Simulation summary

crystal  symmetry  case  method  remark  result  lab value
Hf2S3Te  #6  2D sheet, 2 layers  HSE06+D3  -  cleavage energy 0.24 J/m²  -
Ta2Nb  #139  -  r2SCAN  -  formation energy 0.00 eV per atom  -
BaAgTeF  #129  (101) facet, top layer Te, then AgF, from the bulk band edges  HSE06  -  surface electron affinity 2.56 eV  -
Pd2RhSb  F-43m  -  r2SCAN  -  electrons per atom (filled shells, Sb 5p) 3.2; band centre from the Fermi level (filled shells, Sb 5p) -4.79 eV  -
C36H30Cl4O2P2Ti  #2  -  r2SCAN+rVV10  -  hole mass (at 4° from a) 7.8 m_e; hole mass (at 8° from b) 33 m_e  -
Zr2Rh2BiSb  #6  -  r2SCAN  -  mean Bader charge (Zr) 1.64 e; mean Bader charge (Rh) -1.31 e; mean Bader charge (Bi) -0.32 e; mean Bader charge (Sb) -0.33 e  -
CuGa2O2(PO4)  C2/m  (021) surface  r2SCAN  -  surface ionization energy 4.85 eV  -
Y4AuCSb  Cmcm  -  r2SCAN  -  reflectance (450 nm) 40 %; reflectance (550 nm) 42 %; reflectance (633 nm) 40 %; reflectance (650 nm) 40 %  -
WMo2Cl12  #162  -  r2SCAN+U+rVV10  -  sizes of spin moments (with spin-orbit coupling, Mo) 2.12 μB  -
CuTi3S6  R-3  -  r2SCAN  -  formation energy -1.37 eV per atom  -
Cs3Cu2I5  #62  on the r2SCAN+rVV10 structure  HISS  -  computed least direct gap 4.33 eV  optical gap = 4.1 eV (300 K, lowest peak of the photoluminescence excitation spectrum)
NbMo  #65  -  LDA  -  volume 15.9 Å³ per atom  -
Pd2ZrIn  #225  -  r2SCAN  -  wavelength (dip in reflectance) 440 nm; reflectance (dip in reflectance) 36 %  -
Ta3SBr7  #8  -  r2SCAN+rVV10 shifted to the HSE06 gap  -  computed onset above band gap 0.02 eV; onset of direct absorption at 10 per μm 1.71 eV; direct absorption at 589 nm 0.72 per μm; efficiency of an ideal solar cell 0.5 μm thick by direct absorption 23.1 %  -
DyMoC2  #62  -  r2SCAN  -  plasma frequency 3.26 eV; rms Fermi velocity 4.04 ×10⁵ m/s; resistivity times mean free path 20.6 ×10⁻¹⁶ Ω m²; lowest plasma frequency 2.76 eV; highest plasma frequency 3.82 eV; resistivity times mean free path along best axis 16.3 ×10⁻¹⁶ Ω m²  -
TaVW3  #63  -  r2SCAN  -  states at the Fermi level per eV per atom of its element (Ta 5d) 0.43; states at the Fermi level per eV per atom of its element (V 3d) 0.55; states at the Fermi level per eV per atom of its element (W 5d) 0.35  -
ZrPtGe(100) (Pnma) on Co(10-10) (P6_3/mmc)  -  -  r2SCAN+rVV10  -  work of separation 3.94 J/m²; shortest distance across 2.49 Å; contact potential -1.18 eV  -
Hg2SiGeP4  #82  -  WC  -  hole mass (harmonic mean over directions) 0.132 m_e  -
Mg6NiPtPd4  I4/mmm  -  MACE-MPA-0 (machine-learned potential)  doubtful: it relaxed to a cell whose proportions differ from the given one's by over 8%  lowest optical phonon at the zone centre (negative if imaginary) 72.69 cm⁻¹  -
La5Sn13  #71  -  r2SCAN  -  electrons per atom (filled shells, Sn 5p) 2.5; band centre from the Fermi level (filled shells, Sn 5p) -2.26 eV  -
GeF3  #148  -  r2SCAN  -  energy above hull 14 meV/atom; cohesive energy 4.05 eV/atom; density 3.96 g/cm³  -
La2Ni3PtSi4  #115  -  r2SCAN  -  states at the Fermi level per eV per atom of its element (La 5d) 0.72; states at the Fermi level per eV per atom of its element (La 4f) 0.083; states at the Fermi level per eV per atom of its element (Ni 3d) 0.56; states at the Fermi level per eV per atom of its element (Pt 5d) 0.53; states at the Fermi level per eV per atom of its element (Si 3p) 0.39  -
Cs2MgCl4  #139  -  r2SCAN  -  volume 31.6 Å³ per atom  Cs2MgCl4 (Pnma): volume = 34.72 Å³/atom (diffraction)
TaW5Mo6  Immm  -  r2SCAN  -  mean Bader charge (Ta) 0.73 e; mean Bader charge (W) -0.10 e; mean Bader charge (Mo) -0.04 e  -
Fe2Ir2Co2GaSi  P-4m2  -  PBEsol  without LO-TO splitting  highest zone-center phonon 330 cm⁻¹  -
AgBSe2  #8  -  r2SCAN+rVV10  -  distance to the next valence band 0.23 eV  -
NiTi2O5  Cmcm  (100) surface  r2SCAN  -  surface energy 0.88 J/m²  -
Y2Pt2Zn  Immm  -  r2SCAN  -  resistivity times mean free path along worst axis 32.1 ×10⁻¹⁶ Ω m²  -
La8Y2Sb2SeS3  #12  -  r2SCAN  -  volume 30.5 Å³ per atom  -
Sr3C6F5  P-6m2  -  r2SCAN, for the best-conducting or the mean polarisation  -  energy of the lowest plasmon for the best-conducting or the mean polarisation 2.37 eV  -
Y8CoGa3  P63mc  -  r2SCAN  -  electrons per atom (filled shells, Y 4d) 2.0; band centre from the Fermi level (filled shells, Y 4d) -1.55 eV; electrons per atom (filled shells, Co 3d) 7.8; band centre from the Fermi level (filled shells, Co 3d) -1.78 eV; electrons per atom (filled shells, Ga 4s) 1.2; band centre from the Fermi level (filled shells, Ga 4s) -6.34 eV  -
Sr8Pd  #225  -  r2SCAN+rVV10  -  density 2.98 g/cm³; energy above competing phases 3 meV/atom; cohesive energy 2.38 eV/atom; states at Fermi level 0.65 per eV per atom  -